Pt7Pd in Fm-3m by GGA-PBEsol => V/N 14.9 Å^3/atom
Ba2CaC6O6N6 in R-3, point defect Mn_Ca, host decomposition products as atomic reservoirs by r2SCAN with HSE06 band edges (remark: further charges may be stable) => energy of formation for net charge -2 with the electron chemical potential at the VBM 12.76 eV
Re2C in P63/mmc by PBE+D3 => unit-cell parameter a 2.840 Å, cell length c 9.849 Å [measured: a = 2.842, c = 9.858 Å (powder XRD)]
Nb3Te4 in P63/m by r2SCAN+rVV10 => V/N 26.0 Å^3/atom [measured: volume = 25.69 Å³/atom (diffraction)]
Sc3Zr2Zn in P4/mmm by r²SCAN => V/N 22.0 Å^3/atom
CaCuIn2 in Cmcm, under an applied pressure of 1 GPa by r2SCAN+SOC => computed bandgap energy 0.00 eV
Hf5VFe4 in P4/mmm by r²SCAN => electronic density of states N(EF) with SO coupling 0.35 per eV per atom, E_coh with spin-orbit coupling 5.44 eV/atom
LaYMgGa in F-43m by r²SCAN => absorption cross section per particle volume (C_abs/V) for a small sphere immersed in water, 400 to 700 nm 13 μm²/μm³, absorption cross section per particle volume (C_abs/V) for a small sphere immersed in water, 700 to 1350 nm 4.1 μm²/μm³
NiAuF6 in C2/c by r2SCAN+U => shortest Ni–F distance 1.92 Å, shortest Au–F distance 1.95 Å
(100)-oriented In3NSb2 surface in I-4m2, 6.3 Å thick film by r²SCAN => CBM depth below vacuum 4.42 eV
ZnV2Se4 in I41/amd by r²SCAN => computed bandgap energy 0.00 eV
Ni6ZnIn in P4/mmm by r²SCAN => Js 0.29 T, spin polarization P at the Fermi energy -64 %
LaP (100) covered by ZnF2 (100), lattice match 2 by r2SCAN+rVV10 with HSE06 band edges => valence band offset (film relative to the substrate) -4.78 eV, conduction band offset (film relative to the substrate) 1.30 eV
Ba5Mo2N7 in P-1 by r²SCAN => 45 component of the elastic stiffness tensor in Voigt notation 0.8 GPa, 46 component of the elastic stiffness tensor in Voigt notation -1.9 GPa, 56 component of the elastic stiffness tensor in Voigt notation 3.4 GPa
Pr2RhNpO8 in P-1 by r²SCAN => electron band mass 4.50 mₑ
Sr2RhSi3 in Fmmm by r²SCAN => optical dielectric constant (real part, 633 nm) -1.3, imaginary part of the dielectric constant at a wavelength of 633 nm 8.0
Sc2InO in Cmcm, temperature: 300, grain: 20, mass of: In, mass: 37.7 by Boltzmann equation in r2SCAN, with In's mass set to 37.7 => average phonon linewidth-to-frequency ratio at 300 K from the r2SCAN Boltzmann transport equation with the mass of one element modified 0.85 %, off-diagonal share of the phonon thermal conductivity at 300 K from r2SCAN Boltzmann transport with one atomic species assigned a different mass 1.35 %, r2SCAN BTE 4ph share of heat-carrying phonon scattering at T = 300 K with mass substitution on one element 12.8 %, κ-weighted median phonon MFP at 300 K with mass substitution on one element (Boltzmann transport, r2SCAN meta-GGA) 25.8 nm
Mg3Hf5B8 in P-3m1 by r²SCAN => shear strain γ at the maximum of the stress–strain curve 5 %, ideal shear strength on the (001) plane along the a axis 2.1 GPa
β-ZrI2 by r2SCAN+rVV10 => B/G 1.73, longitudinal wave velocity 2.83 km s⁻¹, shear wave velocity 1.62 km s⁻¹, vm 1.80 km s⁻¹, Debye temperature 169 K, κph,min 0.33 W/(m K)
Dy6Ni2Sn in Immm by r²SCAN => formation energy -0.44 eV/atom
Y2Ru5Zn5 in Pmmm, Mössbauer signal from 99Ru nuclei by r²SCAN => average isomer shift relative to Ru metal -0.10 mm/s
MgNiGeO4 in Imma by r2SCAN+U+rVV10 => compression modulus 196 GPa
TaVS in P21/c by r²SCAN => computed band-gap energy (incl. SOC) 0.00 eV
Sc5HfPd6 in Immm by r²SCAN => optical dielectric constant (real part, 633 nm) -5.0, imaginary part of the dielectric constant at a wavelength of 633 nm 5.8
RbPb(CO3)2 in C2/c by r²SCAN => electronic density of states N(EF) with SO coupling 0.23 per eV per atom
Nd(ClO4)3 in P63/m by r²SCAN => ab-plane hole mass 31 mₑ, hole effective mass along the c axis 6.6 mₑ
PdBr2 in C2/c, 300 K by r2SCAN+rVV10 => median free path of the heat carriers 8.8 nm, median group speed of heat-conducting phonon modes 1.3 km s⁻¹, thermal-conductivity-weighted median phonon lifetime 6.3 ps
Cr5CoIr6 in Immm by r²SCAN => largest magnetic moment from the spin density integrated over an atomic sphere 2.63 Bohr magnetons
Ag2ZnSnTeS3 in Cm by HSE06 + SOC => intrinsic Seebeck coefficient at 600 K -437 uV/K, intrinsic Seebeck coefficient at 900 K -288 uV/K
K2AgPbF8 in P-1 by r²SCAN => local magnetic moment on Ag 0.53 Bohr magnetons
NaYSSe in R3m, shear strain of +3% between the [0001] and [1-100] directions by HSE => average nearest-neighbor distance 2.802 Å, minimum first-shell distance around S 2.742 Å, d_max from S to its first coordination shell 3.002 Å
Zr4AuGa3 in Pmm2 by r²SCAN => DOS at EF 0.79 per eV per atom